Simulation summary

barium nickelate (space group P6_3mc), +2% biaxial strain in the (0001) plane by LDA -> theoretical E_g 1.08 eV
TlBi2Cl7 (space group P-1) by HSE06 -> theoretical E_g 4.11 eV
Cd2ZnTe2Se (space group P3m1) by HSE06 -> theoretical E_g 1.33 eV
Pb0.375Cd0.625S (space group P6_3/mmc), randomly substituted solid solution by HSE06 (remark: The cell didn't keep the structure that is given, since the atoms of one kind of site moved 0.66 Å together, its atoms lie 0.49 Å (rms) from their sites and it was strained by 34%, so its values are those of a distorted form) -> theoretical E_g 1.69 eV
rock-salt tin monoselenide (space group Fm-3m) by MS0 -> theoretical E_g 0.00 eV; vs expt.: SnSe (orthorhombic alpha-SnSe, Pnma): band gap = 0.96 eV (single crystal, 300 K)
MgO (space group Fm-3m) by r²SCAN -> theoretical E_g 5.69 eV; vs expt.: band gap = 7.8 eV (direct)
TiWPd6 (space group P4/mmm) by r²SCAN -> theoretical E_g 0.00 eV
Na2Te (space group Fm-3m) by HSE06+D3 -> theoretical E_g 3.15 eV
ordered Ga0.2Al0.8N (space group I4/m), -1.5% uniaxial strain along [100] by PBEsol -> theoretical E_g 3.28 eV
YAl7N8 (space group Pmc2_1) by HSE06 -> theoretical E_g 4.41 eV
MgCd2S3 (space group Immm) by MN12-SX -> theoretical E_g 1.93 eV
Y3Ga5TiO14 (space group P321) by r²SCAN -> theoretical E_g 3.68 eV